Calculated properties

alpha-quartz SiO2 (P3221), F-Mg pair (F_i–Mg_Si)
functional: hybrid DFT (HSE06)
remark: Mg_Si–F_i(0) can rearrange into a lower defect; Mg_Si–F_i can rearrange into a lower defect
total magnetization for charge state q = 0: 1 μ_B

Cr2PtTe6 (P-31m)
functional: r²SCAN+rVV10
Cr-site μ_spin magnitude (incl. SOC): 3.08 μ_B

monoclinic HfO2(10-1)/NaCl-type TbN(100) heterostructure
functional: r²SCAN+rVV10 with HSE06 band edges
remark: 4f levels left out
valence band offset Ev(film) − Ev(substrate): -2.65 eV
conduction band offset Ec(film) − Ec(substrate): 2.29 eV

SnCaCs2Cl6 (Fm-3m)
functional: r²SCAN+rVV10 shifted to the HSE06 gap
long-wavelength index of refraction: 1.79
high-frequency dielectric constant: 3.20
refractive index at a wavelength of 589 nm: 1.83
Vd: 24
photon energy hν at the 1 per micron onset of direct absorption: 4.46 eV
calculated absorption onset energy minus bandgap: 0.00 eV

Ti3ScC4 (Pm-3m)
functional: DFT (r2SCAN)
calculated Eg: 0.00 eV

Ga2SrSi2O8 (Pnma)
functional: an estimate of the branch point (r²SCAN)
charge neutrality level above the VBM: 3.37 eV

Ni12Nb2P7 (P-6)
functional: DFT (r2SCAN)
PDOS(EF) of niobium 4d orbitals per eV per atom of Nb: 0.63
PDOS(EF) of nickel 3d orbitals per eV per atom of Ni: 0.22
PDOS(EF) of phosphorus 3p orbitals per eV per atom of P: 0.11

PaSc2Cs2S6 (C2/m)
functional: r²SCAN+rVV10 shifted to the HSE06 gap
calculated absorption onset energy minus bandgap: 0.02 eV
photon energy hν at the 10 per micron onset of direct absorption: 1.98 eV
direct optical absorption coefficient α at λ = 589 nm: 2.6 per μm
photovoltaic efficiency limit of a 0.5 μm film from direct optical transitions: 25.8 %

Ag2Cu3Ni (P-3m1), +2% axial strain along [0001] at fixed cross-section
functional: DFT (r2SCAN)
lowest ω_opt(Γ) (< 0 if imaginary): 43.47 cm^-1

Pb2HIO6 (P1)
functional: DFT (r2SCAN)
calculated Eg: 3.17 eV

monoclinic SiAs
functional: r²SCAN+rVV10
calculated Eg: 1.16 eV
expt.: band gap 1.45 eV (powder, diffuse reflectance)

Zn5AuRh4 (P4/mmm)
functional: DFT (r2SCAN)
mean atomic volume: 13.7 Å^3/atom

orthorhombic Zr3N4, (101) surface, ZrN termination above N
functional: DFT (r2SCAN)
specific surface energy: 2.22 J m-2

GaPb2NaBr6 (R3)
functional: r²SCAN+rVV10
Br 4p orbital occupancy per atom: 5.4
VBM-referenced center of mass of the occupied Br 4p partial DOS: -2.26 eV

NpAgSr2O6 (C2/m)
functional: DFT (r2SCAN)
conduction-band density-of-states effective mass: 12 mₑ
effective DOS Nc (T = 300 K): 1e+21 cm^-3
E(next same-spin CB) − E(lowest CB): 1.27 eV
mh*: 2.3 mₑ
density-of-states mass md* for holes: 3.4 mₑ
NV (300 K): 1.6e+20 cm^-3

Rh2NpSi2 (I4/mmm)
functional: DFT (r2SCAN)
maximum integrated spin magnetization within an atomic sphere: 3.64 μ_B

Sn5Te6 (R-3m)
functional: r²SCAN+rVV10
L* value: 85
CIE 1976 a* coordinate: -4
colour coordinate C* (CIELAB): 6

CaNiGa3 (Cmcm)
functional: DFT (r2SCAN)
mean atomic volume: 17.7 Å^3/atom

Ga2ZnCo3 (P4/mmm), (110) surface, Ga2ZnCo3 termination above Ga2ZnCo3
functional: DFT (r2SCAN)
vertical relaxation of surface zinc (negative towards the centre of the slab): 0.09 angstrom
vertical relaxation of surface gallium (negative towards the centre of the slab): 0.17 angstrom
vertical relaxation of surface cobalt (negative towards the centre of the slab): -0.05 angstrom

Ba2SnGeO6 (R-3m)
functional: DFT (r2SCAN)
mean atomic volume: 13.0 Å^3/atom

BaO6 (C2/c)
functional: r²SCAN and HSE06
maximum polar-mode LO frequency ωLO: 1254 cm^-1

1T-PtS2 (P-3m1), electrons in the conduction band
functional: r²SCAN+SOC
remark: The undoped crystal's own electrons and holes change the coefficient by 10 μV/K or more up to 10¹⁹ per cm³ at 900 K, and the second set's often at heavier doping and lower temperature too. Those values hang on the gap, and on giving electrons and holes the same relaxation time. r2SCAN usually makes a gap too narrow. HSE06 gives these bands a gap of 1.29 eV
peak thermoelectric power factor per relaxation time at 300 K: 54 ×10¹⁰ W/(m K² s)
peak thermoelectric power factor per relaxation time at 600 K: 130 ×10¹⁰ W/(m K² s)
peak thermoelectric power factor per relaxation time at 900 K: 190 ×10¹⁰ W/(m K² s)

Mn2WNb (Fm-3m)
functional: hybrid DFT (HSE06)
remark: doubtful: it includes the strain energy of another functional's geometry
formation enthalpy: 0.72 eV per atom

C22H22N4 (P-1)
functional: r²SCAN+rVV10
CBM effective mass: 5.90 mₑ